[PBEsol+DMFT] Sc2Ni2Si (space group Immm): Sommerfeld parameter γ = 10.265 mJ/(mol K²)
[PBEsol+DMFT] Cs2 Fe4 S1 Se3 (space group Amm2, #38): Sommerfeld parameter γ = 13.79 mJ/(mol K²)
[PBEsol+DMFT] antiperovskite Ti3InN: Sommerfeld parameter γ = 14.820 mJ/(mol K²)
[PBEsol+DMFT] IrPt2Ni (space group Pmmm): Sommerfeld parameter γ = 18.452 mJ/(mol K²)
[PBEsol+DMFT] Co4 Cu1 Rh1 Ti2 (space group P4/mmm, #123), at 10 GPa: Sommerfeld parameter γ = 30.048 mJ/(mol K²)
[PBEsol+DMFT] Ga1 Ti3 Zn2 (space group Cmmm, #65): Sommerfeld parameter γ = 18.894 mJ/(mol K²)
[PBEsol+DMFT] Hf1 N1 V2 (space group P4/nmm, #129): Sommerfeld parameter γ = 13.304 mJ/(mol K²)
[PBEsol+DMFT] Fe1 N1 Ti3(110) surface (space group Cmcm, #63), 5.7 Å film: Sommerfeld parameter γ = 15.230 mJ/(mol K²)
[PBEsol+DMFT] Co3Ga2Al2 (space group R-3m), (0001) surface, 19.2 Å film: Sommerfeld parameter γ = 17.899 mJ/(mol K²)
[PBEsol+DMFT] Al1 Fe2 Hf1 (space group P4/mmm, #123), P4/mmm order with 67% unlike pairs: Sommerfeld parameter γ = 18.672 mJ/(mol K²)
[PBEsol+DMFT] Al1 Co1 Ir1 Ti1 (space group F-43m, #216): Sommerfeld parameter γ = 21.780 mJ/(mol K²)
[PBEsol+DMFT] Ir2 Rh1 S8 (space group P-1, #2): Sommerfeld parameter γ = 10.23 mJ/(mol K²)
[PBEsol+DMFT] O2 Pd1 Zn1 (space group R-3m, #166), +1.8% shear strain between [1-100] and [0001]: Sommerfeld parameter γ = 6.720 mJ/(mol K²)
[PBEsol+DMFT] Al5 Co1 Ni3 Pt1 (space group I4/mmm, #139): Sommerfeld parameter γ = 16.49 mJ/(mol K²)
[PBEsol+DMFT] S5 Se1 Sn2 V1 (space group P3m1, #156): Sommerfeld parameter γ = 42.993 mJ/(mol K²)
[PBEsol+DMFT] As2 La1 Ni2 (space group I4/mmm, #139): Sommerfeld parameter γ = 6.220 mJ/(mol K²)
[PBEsol+DMFT] Co5 Hf4 Zr1 (space group P4/mmm, #123): Sommerfeld parameter γ = 41.70 mJ/(mol K²)
[PBEsol+DMFT] Co1 Ir1 Mg1 Zr1 (space group F-43m, #216): Sommerfeld parameter γ = 3.420 mJ/(mol K²)
[PBEsol+DMFT] Pt3 Se6 Te2 Ti1 (space group P3m1, #156), on the lattice of HfPt3Se6Te2: Sommerfeld parameter γ = 10.45 mJ/(mol K²)
[PBEsol+DMFT] Cu1 Ni1 Ti4 (space group P4/mmm, #123), at 8 GPa: Sommerfeld parameter γ = 10.392 mJ/(mol K²)
[PBEsol+DMFT] Ca1 P1 Pd1 (space group P63/mmc, #194), +2% biaxial strain in the (10-10) plane, other dimensions held: Sommerfeld parameter γ = 4.239 mJ/(mol K²)
[PBEsol+DMFT] cubic perovskite BaVO3: Sommerfeld parameter γ = 8.855 mJ/(mol K²)
[PBEsol+DMFT] Co1 Ir2 Sc1 (space group P4/mmm, #123): Sommerfeld parameter γ = 17.480 mJ/(mol K²)
[PBEsol+DMFT] Co1 Cu1 Pd1 Sn1 (space group P3m1, #156): Sommerfeld parameter γ = 5.016 mJ/(mol K²)
[PBEsol+DMFT] Co2 P2 Y1(100) surface (space group P4/nmm, #129), 7.7 Å film: Sommerfeld parameter γ = 11.095 mJ/(mol K²)
[PBEsol+DMFT] Ni4Zn3Al (space group I4/mmm), on the lattice of Pt4Zn3Al: Sommerfeld parameter γ = 10.704 mJ/(mol K²)
[PBEsol+DMFT] La1 Ni3 Pt2 (space group P6/mmm, #191): Sommerfeld parameter γ = 36.366 mJ/(mol K²)
[PBEsol+DMFT] C54 TiSi2 (space group Fddd), -3.6% biaxial strain in the (001) plane: Sommerfeld parameter γ = 2.817 mJ/(mol K²) [experiment: TiSi2 (Fddd): Sommerfeld coefficient = 3.36 mJ/(mol K²) (from 1.6 to 22 K, from the heat capacity, on a single crystal)]
[PBEsol+DMFT] Fe1 Ir7 (space group Fm-3m, #225) (remark: not the ground state): Sommerfeld parameter γ = 30.344 mJ/(mol K²)
[PBEsol+DMFT] Co1 W5 (space group Cmmm, #65), -0.75% uniaxial strain along [100]: Sommerfeld parameter γ = 39.594 mJ/(mol K²)
[PBEsol+DMFT] L21 HfPd2Al(110) surface, 4.5 Å film: Sommerfeld parameter γ = 8.968 mJ/(mol K²)
[PBEsol+DMFT] Au2 Nb1 (space group P6/mmm, #191): Sommerfeld parameter γ = 2.388 mJ/(mol K²)